Computed values

Within r²SCAN+rVV10, Al2CrTe4 (space group P-3m1) is found to have an exfoliation energy of 15.4 meV/Å^2. Within r2SCAN meta-GGA, AgPtSrBa (space group #38) is found to have a magnitude of the Sr quadrupole coupling constant of 23.8 MHz, a highest Sr NQR frequency of 3.83 MHz, an Ag-site V_zz of 9.76 ×10²¹ V/m² and a η of the EFG at Ag of 0.05. Within r²SCAN+rVV10, Ga2TlNaCl8 (space group #148) is found to have a d_NN(Ga–Cl) of 2.18 Å, a d_NN(Na–Cl) of 2.79 Å and a d_NN(Tl–Cl) of 3.49 Å. YB2C2 (space group #127) was studied in r2SCAN meta-GGA, where its vibrational Helmholtz energy A_vib at 50 K equals 110 meV atom⁻¹, its vibrational Helmholtz energy A_vib at 100 K equals 110 meV atom⁻¹, its vibrational Helmholtz energy A_vib at 200 K equals 104 meV atom⁻¹, its vibrational Helmholtz energy A_vib at 298 K equals 94 meV atom⁻¹, its vibrational Helmholtz energy A_vib at 600 K equals 36 meV atom⁻¹ and its vibrational Helmholtz energy A_vib at 1000 K equals -90 meV atom⁻¹. Within HSE06 hybrid DFT, C7H12Cl3CuNO (space group #2) is found to have a calculated minimum direct energy gap of 3.44 eV. Sn4TeSe3 (space group Pm) was studied in r²SCAN+rVV10, where its m_e* equals 0.26 mₑ. Within r2SCAN meta-GGA, cesium hexafluoroplatinate(IV) (Cs2PtF6) (space group #164) is found to have a ΔE_hull of 0.0 meV atom⁻¹, a cohesive energy of the solid of 3.77 eV atom⁻¹, a calculated density of 5.67 g/cm^3 and a SOC-corrected formation energy of -2.420 eV atom⁻¹. Al on Zn's site next to Al on Zn's site in wurtzite ZnO (space group P63mc) was studied in PBE0, where its binding energy of the complex ((Al_Zn-Al_Zn)^{2+} from Al_Zn^{+} + Al_Zn^{+}, positive means attraction) equals -0.60 eV. TeSe (space group #225) was studied in r²SCAN+rVV10 (remark: metallic, and in good metals electrons carry most of the heat), where its bulk modulus divided by modulus of rigidity equals 6.60, its compressional wave velocity equals 3.57 km s⁻¹, its transverse speed of sound equals 1.27 km s⁻¹, its average sound velocity equals 1.44 km s⁻¹, its θ_Debye equals 143 K and its minimum lattice thermal conductivity κ_min equals 0.38 W m⁻¹ K⁻¹. Within r²SCAN+SOC, Si2Te (space group #63) (remark: The undoped crystal's own electrons and holes change the coefficient by 10 μV/K or more up to 10²⁰ per cm³ at 300 K, up to 10²⁰ at 600 K and up to 10²⁰ at 900 K, and the second set's often at heavier doping and lower temperature too. Those values, of which some even have their sign reversed, hang on the overlap, and on giving electrons and holes the same relaxation time. r2SCAN can close a real gap. HSE06 gives these bands a gap of 0.05 eV) is found to have a σ/τ at zero doping and T = 300 K of 15 ×10¹⁸ per Ω m s, a σ/τ at zero doping and T = 600 K of 19 ×10¹⁸ per Ω m s and a σ/τ at zero doping and T = 900 K of 24 ×10¹⁸ per Ω m s. Within r2SCAN meta-GGA, Ir4Ti3Sc (space group #123) is found to have an unscreened Drude ħω_p of 4.86 eV, a smallest eigenvalue of the unscreened plasma frequency tensor of 3.87 eV, a lowest volume plasmon energy E_p of 13.44 eV, a percentage of solar radiation absorbed by an opaque slab of 43 %, a daylight transmittance of a 10 nm film of 15 % and a width of the hyperbolic region of 0.00 eV. CaAs (space group #189) was studied in PBEsol+D3, where its average DOS within approximately ±0.4 eV of the Fermi level equals 0.141 states/eV per atom. An Al antisite on the Cu site (Al_Cu) in AlCuSeS (space group #24) was studied in HSE06 hybrid DFT (remark: further charges may be stable), where its E(2+/0) - E_VBM equals 1.69 eV, its E_CBM - E(2+/0) equals 0.94 eV, its E(0/2−) - E_VBM equals 2.58 eV and its E_CBM - E(0/2−) equals 0.04 eV. LaSeO4F (space group #12) was studied in r2SCAN meta-GGA, where its m_e* equals 1.90 mₑ. Within r2SCAN meta-GGA, MgTi2Co3 (space group P4/mmm) (remark: metallic, and in good metals electrons carry most of the heat) is found to have a bulk modulus divided by modulus of rigidity of 1.36, a compressional wave velocity of 6.03 km s⁻¹, a transverse speed of sound of 3.67 km s⁻¹, an average sound velocity of 4.06 km s⁻¹, a θ_Debye of 508 K and a minimum lattice thermal conductivity κ_min of 1.3 W m⁻¹ K⁻¹. Sb2Te2S (space group #166) was studied in HSE06 hybrid DFT, where its calculated band gap E_g equals 0.50 eV. Cd3NaFr4F12 (space group #229) was studied in r2SCAN meta-GGA, where its net magnetization equals 0.032 T and its spin polarisation P(E_F) equals -100 %. Within r²SCAN with HSE06 band edges, an O self-interstitial (O_i) in titania-B is found to have a number of unpaired electrons per defect of charge +3 of 1, a number of unpaired electrons per defect of charge +2 of 0.00, a number of unpaired electrons per defect of charge +1 of 1, a number of unpaired electrons per defect of charge 0 of 0.00 and a number of unpaired electrons per defect of charge -2 of 0.00. TmTl(111) grown on SrMg2Sb2(0001) was studied in r²SCAN+rVV10 (remark: this method failed a lab check: work of separation), where its work of separation equals 1.32 J m⁻². Within r2SCAN meta-GGA, SnMgBa (space group #129) is found to have a D(E_F) with spin-orbit interaction of 0.07 per eV per atom. SrGeO3/LaAlO3 on SrGeO3(001) was studied in a dielectric-dependent hybrid+SOC (remark: this method failed a lab check: barrier for electrons), where its conduction band step from SrGeO3 to LaAlO3 equals 3.127 eV. the PbZrO3/PbZr0.5Ti0.5O3 interface grown on PbZr0.5Ti0.5O3(001) was studied in a dielectric-dependent hybrid+SOC (remark: this method failed a lab check: barrier for electrons), where its conduction band step from PbZrO3 to PbZr0.5Ti0.5O3 equals -0.184 eV. Within r²SCAN with HSE06 band edges, a substitutional N impurity at the Se site (N_Se) in SnPtSe (space group #29) (in the growth that favours it most) is found to have a ΔH_f (E_F = E_VBM + E_g/2) of 4.30 eV. Within r2SCAN meta-GGA, AlGa3P2As2 (space group Cm) is found to have an enthalpy of formation of -0.53 eV atom⁻¹. tungsten diboride (WB2) (space group #166) was studied in DFT (PBEsol), where its average DOS within approximately ±0.2 eV of the Fermi level equals 0.297 states/eV per atom. Within r2SCAN meta-GGA, Al4ZnPd3Y2 (space group #115) is found to have a Re ε_r at 633 nm wavelength of -10 and an ε_2 at 633 nm of 8.7. Within r²SCAN+SOC, electrons in Ta2PdS6 (space group C2/m) (remark: The undoped crystal's own electrons and holes change the coefficient by 10 μV/K or more up to 10²⁰ per cm³ at 300 K, up to 10²⁰ at 600 K and up to 10²¹ at 900 K, and the second set's often at heavier doping and lower temperature too. Those values hang on the overlap, and on giving electrons and holes the same relaxation time. r2SCAN can close a real gap. HSE06 gives these bands a gap of 0.32 eV) is found to have a S (900 K, doping 1e+19 cm⁻³) of -10 uV/K, a S (900 K, doping 1e+20 cm⁻³) of -31 uV/K and a S (900 K, doping 1e+21 cm⁻³) of -77 uV/K. Within r²SCAN+rVV10, CsHoSiS4 (space group P212121) (at 600 K) is found to have a lattice contribution to the thermal conductivity of 0.58 W m⁻¹ K⁻¹, an isotopically pure lattice thermal conductivity of 0.58 W m⁻¹ K⁻¹, a κ_L at 100 nm grain size of 0.53 W m⁻¹ K⁻¹, a phonon thermal diffusivity of 0.38 mm²/s, an isochoric volumetric heat capacity of 1.53 MJ/(m³ K) and a specific-heat-weighted anharmonic phonon linewidth in percent of frequency of 4.8. lutetium arsenate (LuAsO4) (space group #88) was studied in Boltzmann equation in r²SCAN, where its coherence fraction κ_C/(κ_P + κ_C) at 300 K from r2SCAN BTE calculations equals 2.29 %, its ratio of largest to smallest principal lattice thermal conductivity at 300 K from the phonon Boltzmann equation at the r²SCAN level equals 1.52, its r2SCAN BTE phonon thermal conductivity κ_ph in the direction of poorest heat conduction at 300 K equals 6.83 W m⁻¹ K⁻¹, its ⟨Γ/ω⟩ (phonon BTE, r2SCAN, 300 K) equals 1.07 %, its mean κ_lat at T = 300 K obtained by solving the phonon Boltzmann equation with r2SCAN force constants equals 9.22 W m⁻¹ K⁻¹ and its direction-averaged κ_L (r2SCAN, 300 K, 20 nm grains) equals 3.54 W m⁻¹ K⁻¹. Within r2SCAN meta-GGA, Ni2In-type strontium fluoride (space group #194) is found to have a median of the energy distribution of optical transitions of 14.28 eV. Within r²SCAN-L, Zn2MgK2Se4 (space group #12) is found to have a m_e* of 0.23 mₑ. Ruddlesden-Popper ZrBa2O4 (space group #139) was studied in SevenNet-l3i5 (machine-learned potential), where its volume per atom equals 17.5 A^3/atom. In the lab, it shows a volume of 17.16 Å³/atom (diffraction).